First-principles data

crystal & symmetry & case & method & remark & net magnetic moment [μB/atom] & measured \\
\hline
chromium trifluoride (CrF$_{3}$) & R$\bar{3}$c, No. 167 & - & r2SCAN+U & - & 0.00 & - \\
BaFe$_{2}$Se$_{3}$ & Pnma, No. 62 & - & BLYP & in its own antiferromagnetic order & 0.00 & - \\
Mn$_{4}$AlC$_{2}$As & P$\bar{6}$m2, No. 187 & spins ferromagnetic & HSE03 & - & 1.53 & - \\
ZrMn4Ga8 & I4/mmm & - & r2SCAN & - & 0.79 & - \\
BaCaFe$_{4}$O$_{8}$ & P$\bar{3}$1m, No. 162 & - & r2SCAN+U & - & 0.00 & - \\
gadolinium cuprate (Gd$_{2}$CuO$_{4}$) & I4/mmm, No. 139 & - & r2SCAN+rVV10 & in its own antiferromagnetic order & 0.00 & - \\
Y$_{4}$Al$_{3}$ & P6/mmm, No. 191 & - & r2SCAN & - & 0.00 & - \\
Na$_{3}$PuTi$_{2}$Te$_{6}$ & C2/m, No. 12 & - & r2SCAN+rVV10 & - & 0.58 & - \\
Sr$_{3}$Cu$_{2}$F$_{12}$ & Ia$\bar{3}$d, No. 230 & - & r2SCAN & the magnetic order is undecided & 0.00 & - \\
Ba$_{5}$Yb$_{8}$Zn$_{4}$O$_{21}$ & I4/m, No. 87 & - & HSE06 & the magnetic order is undecided & 0.00 & - \\
TlRh$_{5}$S$_{8}$ & C2/m, No. 12 & - & r2SCAN & - & 0.00 & - \\
URuAl$_{5}$ & P4/mmm, No. 123 & - & PBEsol & not the ground state & 0.25 & - \\
CrFe$_{6}$Ge & Pm$\bar{3}$, No. 200 & - & r2SCAN & - & 1.60 & - \\
CoSc$_{6}$Br$_{10}$ & P$\bar{1}$, No. 2 & - & r2SCAN+rVV10 & - & 0.00 & - \\
Ni$_{5}$PdIn$_{2}$ & I4/mmm, No. 139 & - & HSE06 & - & 0.36 & - \\
Cu8Al & I4/mmm & - & r2SCAN & - & 0.00 & - \\
Pb$_{4}$Fe$_{3}$O$_{8}$I & P4/mmm, No. 123 & at 3 GPa & r2SCAN & - & 0.92 & - \\
inverse Heusler Fe2CoSi & F-43m & - & r2SCAN+rVV10 & - & 1.30 & saturation moment per atom = 1.22 μB (polycrystal, 5 K, SQUID magnetometry at 5 T) \\
Li$_{2}$CuPa$_{2}$S$_{6}$ & C2/m, No. 12 & - & r2SCAN & - & 0.00 & - \\
Na$_{3}$Sc$_{3}$Zr$_{2}$O$_{6}$N$_{2}$ & R$\bar{3}$m, No. 166 & - & r2SCAN+rVV10 & - & 0.00 & - \\
AgMnTeO$_{6}$ & P$\bar{3}$1c, No. 163 & - & r2SCAN & - & 0.22 & - \\
Zn$_{2}$InO$_{2}$(BO$_{3}$) & Pbam, No. 55 & - & r2SCAN & - & 0.00 & - \\
CrAu$_{3}$ & Pm$\bar{3}$m, No. 221 & - & PBEsol & - & 1.12 & - \\
FeC6H2O4N2·2H2O & P-1 & - & r2SCAN+rVV10 & - & 0.00 & - \\
ErFeZn$_{2}$ & P4/nmm, No. 129 & - & r2SCAN & 4f moments left out & 0.47 & - \\
NpBrClF & R3m, No. 160 & - & r2SCAN+rVV10 & - & 1.00 & - \\
BiCu$_{16}$Zn$_{7}$AlGe$_{7}$S$_{32}$ & Cm, No. 8 & - & B3LYP & - & 0.00 & - \\
IrVO$_{4}$ & I4$_{1}$md, No. 109 & - & r2SCAN & - & 0.00 & - \\
Li$_{2}$NiOF$_{2}$ & P4/nmm, No. 129 & - & r2SCAN+rVV10 & - & 0.00 & - \\
Y$_{6}$ReO$_{12}$ & R$\bar{3}$, No. 148 & - & r2SCAN & - & 0.05 & - \\
AgPuBr$_{5}$ & C2/c, No. 15 & - & r2SCAN+rVV10 & - & 0.57 & - \\
L10 CoPt & - & - & SCAN+rVV10 & - & 1.19 & net moment = 1.2 μB/atom \\